Simulation summary

chalcopyrite CdGeAs2 (space group I-42d) by r2SCANh -> isotropic shear modulus 32.8 GPa, isotropic Young's modulus 84.2 GPa, isotropic Poisson's ratio 0.281, elastic constant C11 97.1 GPa, elastic constant C12 48.0 GPa, elastic constant C13 50.7 GPa; vs measured: shear modulus = 28 GPa, Young's modulus = 76.2 GPa, Poisson's ratio = 0.315, C11 = 94.5 GPa (chalcopyrite, single crystal, 290 K, ultrasonic wave velocity), C12 = 59.6 GPa (chalcopyrite, single crystal, 290 K, ultrasonic wave velocity), C13 = 59.7 GPa (tetragonal, single crystal, 298 K)